Computed values

Crystal & Symmetry & System & Method & ΔH$_{f}$ [eV/atom] & experiment \\
\hline
rhombohedral ordered Sn$_{1.5}$Ge$_{1.5}$Pb$_{2}$ & R3m, no. 160 & - & N12 & 0.26 & - \\
cubic uranium trialuminide & Pm-3m, no. 221 & no spin & r2SCAN meta-GGA & -0.08 & UAl3 (Pm-3m): formation enthalpy = -105 kJ/mol (at 293 K, by solution calorimetry) \\